{"formula": "beta-GaS", "sg": "P63/mmc", "case": "(0001) surface, ending in S over Ga, from the bulk band edges", "experiment": "GaS (P63/mmc): surface ionisation energy = 6.5 eV (ultraviolet photoemission in ultrahigh vacuum)", "xc": "r2SCAN+rVV10", "surface ionization potential [eV]": 5.78}
{"formula": "calcium metaniobate(001) slab", "sg": "C2/m", "case": "terminated by O over Nb, O and O, from the bulk band edges", "xc": "HSE06", "surface ionization potential [eV]": 7.52}
{"formula": "K3La3PtO8", "sg": "R-3m", "xc": "r2SCAN", "E(VB) − E(VB−1) [eV]": 0.01}
{"formula": "K2BiWO4(PO4)", "sg": "Ibca", "experiment": "volume = 16.63 Å³/atom (293 K, diffraction)", "xc": "r2SCAN", "average volume per atom [Å^3/atom]": 16.7}
{"formula": "bismuth sesquioxide", "sg": "P-3m1", "xc": "r2SCAN", "CBM effective mass [mₑ]": 0.31}
{"formula": "Ba2CaF6", "sg": "Immm", "case": "K-on-Ba substitution (K_Ba)", "xc": "HSE06", "ε(0/1-) − Ev [eV]": 1.45, "Ec − ε(0/1-) [eV]": 7.21}
{"formula": "U8PtSb8Te7", "sg": "I4mm", "xc": "r2SCAN+rVV10", "enthalpy of formation [eV/atom]": -0.84}
{"formula": "BaSn3", "sg": "P63/mmc", "xc": "r2SCAN", "λe-ph": 0.77, "proportion of the total e-ph coupling strength λ carried by the three lowest-lying branches [%]": 37, "superconducting critical temperature Tc [K]": 2.6, "anisotropic Tc [K]": 2.8, "McMillan Tc [K]": 2.8, "Tc^AD [K]": 3.0}
{"formula": "CsHgTlCl6", "sg": "P312", "case": "+1% [11-20] uniaxial strain", "xc": "PET-MAD-S 1.6 (machine-learned potential)", "E_strain [meV per atom]": 0.109, "uniaxial tensile stress (negative in compression) [GPa]": 0.099}
{"formula": "cubic double perovskite Ba2CdOsO6", "xc": "r2SCAN", "C44 [GPa]": 51.40, "maximum spin magnetic moment on a single atom [μB]": 1.402, "isotropic Poisson ratio (VRH)": 0.324, "longitudinal wave velocity of the polycrystalline aggregate [km s⁻¹]": 5.173, "vt (polycrystal) [km s⁻¹]": 2.640, "Debye temperature from elastic constants [K]": 360.6}
{"formula": "BaCa2Pt", "sg": "Cmcm", "xc": "r2SCAN", "remark": "metallic, and in good metals electrons carry most of the heat", "Pugh ratio (K/G)": 1.89, "longitudinal wave velocity [km s⁻¹]": 2.78, "transverse acoustic velocity [km s⁻¹]": 1.55, "average acoustic velocity [km s⁻¹]": 1.72, "θ_Debye [K]": 156, "κph,min [W m-1 K-1]": 0.30}
{"formula": "CoFe", "sg": "Pnma", "case": "on the lattice of CoRh", "experiment": "unstrained CoFe (ordered CsCl type, Pm-3m): saturation moment per atom = 2.5 μB (298 K, atomically ordered, approximate value)", "xc": "PBEsol", "magnetic moment [Bohr magnetons per atom]": 2.13}
{"formula": "TlCmTe2", "sg": "R-3m", "xc": "r2SCAN+rVV10", "abs(ms) on Cm (SOC) [μB]": 6.68}
{"formula": "CrNiP", "sg": "P-62m", "xc": "r2SCAN", "μ_Cr [μB]": 2.88}
{"formula": "Pt5Zn4Ga", "sg": "P4/mmm", "xc": "r2SCAN", "Pt 5d PDOS per atom integrated over occupied states": 9.2, "EF-referenced center of mass of the occupied Pt 5d partial DOS [eV]": -3.67, "Zn 3d PDOS per atom integrated over occupied states": 10, "EF-referenced center of mass of the occupied Zn 3d partial DOS [eV]": -7.52, "Ga 4s PDOS per atom integrated over occupied states": 1.0, "EF-referenced center of mass of the occupied Ga 4s partial DOS [eV]": -8.53}
{"formula": "La6Sn2ON", "sg": "Fm-3m", "xc": "r2SCAN+rVV10", "La 5d PDOS per atom integrated over occupied states": 2.0, "EF-referenced center of mass of the occupied La 5d partial DOS [eV]": -2.07, "La 4f PDOS per atom integrated over occupied states": 0.2, "EF-referenced center of mass of the occupied La 4f partial DOS [eV]": -2.05, "Sn 5s PDOS per atom integrated over occupied states": 1.4, "EF-referenced center of mass of the occupied Sn 5s partial DOS [eV]": -7.32}
{"formula": "NaAc2TaS6", "sg": "R-3", "xc": "r2SCAN+rVV10", "energy above the hull (EAH) [meV per atom]": 47, "cohesive energy per atom [eV/atom]": 5.42, "density ρ [g/cm^3]": 5.94, "heat of formation with spin-orbit effects included [eV/atom]": -1.856}
{"formula": "BaGe3O4", "sg": "P-62c", "case": "+2.4% (10-10) biaxial strain, out-of-plane dimension fixed", "xc": "PBEsol", "directionally averaged hole effective mass (harmonic mean) [mₑ]": 0.861, "E_strain [meV per atom]": 6.824, "average in-plane stress (σxx + σyy)/2 (tensile > 0) [GPa]": 2.763}
{"formula": "CoIrNi2Cu8", "sg": "I4/mmm", "xc": "PBEsol", "isotropic Poisson ratio (VRH)": 0.340, "longitudinal wave velocity of the polycrystalline aggregate [km s⁻¹]": 5.218, "vt (polycrystal) [km s⁻¹]": 2.569, "Debye temperature from elastic constants [K]": 382.2}
{"formula": "elemental phosphorus", "sg": "Pm", "experiment": "P (phase not stated): cohesive energy = 332.2 kJ/mol, or 3.443 eV per atom; P (α white, I-43m): density = 1.83 g/cm³ (293 K)", "xc": "r2SCAN+rVV10", "energy above the hull (EAH) [meV per atom]": 98, "cohesive energy per atom [eV/atom]": 3.45, "density ρ [g/cm^3]": 2.08}
{"formula": "cesium aluminum bromide", "sg": "Pnma", "xc": "r2SCAN+rVV10", "mh* along b [mₑ]": 1.4, "hole mass parallel to the c-axis [mₑ]": 13, "effective hole mass parallel to a [mₑ]": 37}
{"formula": "Sc3Zr3FeSb2", "sg": "P-62m", "xc": "r2SCAN", "size of the Sb NMR quadrupolar coupling CQ [MHz]": 5.13, "maximum antimony nuclear quadrupole resonance (NQR) frequency [MHz]": 1.54}
{"formula": "LiTh2Si2", "sg": "P4/mbm", "xc": "r2SCAN", "average interband ε₂ between 800 and 2500 nm": 27}
{"formula": "ZnZr(SO4)3", "sg": "R3c", "case": "valence-band holes", "xc": "HSE06+SOC", "remark": "The holes are so heavy that they may hop rather than move in bands, which the calculation assumes", "maximum power factor divided by relaxation time at room temperature [×10¹⁰ W/(m K² s)]": 8.4, "maximum power factor divided by relaxation time at 600 K [×10¹⁰ W/(m K² s)]": 8.6, "maximum power factor divided by relaxation time at 900 K [×10¹⁰ W/(m K² s)]": 7.9}
{"formula": "Ti3SiO", "sg": "Cmcm", "xc": "SevenNet-0 (machine-learned potential)", "bulk elastic modulus [GPa]": 169}
{"formula": "ErZn12/6H-SiC(0001) Schottky contact", "xc": "r2SCAN with HSE06 band edges", "remark": "this method failed its lab check; 4f levels left out", "electron injection barrier [eV]": 1.21, "hole injection barrier [eV]": 1.70}
{"formula": "BiScO4", "sg": "Cmmm", "xc": "HSE06+SOC", "Seebeck coefficient α at 900 K without doping [μV/K]": -797}
{"formula": "MoCrC", "sg": "P21/c", "xc": "r2SCAN", "bulk elastic modulus [GPa]": 208}
{"formula": "Zr5Sb3N", "sg": "P63/mcm", "xc": "r2SCAN", "enthalpy of formation [eV/atom]": -1.05}
{"formula": "Li6Zr2O7", "sg": "C2/c", "experiment": "volume = 10.46 Å³/atom (diffraction)", "xc": "HSE06", "average volume per atom [Å^3/atom]": 10.3}
{"formula": "C10H11ClN2O2S", "sg": "P-1", "xc": "r2SCAN+rVV10 shifted to the HSE06 gap", "n(0)": 1.80, "high-frequency dielectric constant": 3.24, "refractive index at 589 nm": 1.86, "static electronic birefringence": 0.402, "birefringence at 589 nm": 0.471, "Abbe's number": 17}
{"formula": "Sc3Ru2Pd", "sg": "P4/mmm", "xc": "r2SCAN", "bulk resistivity at room temperature [micro-ohm cm]": 7.5}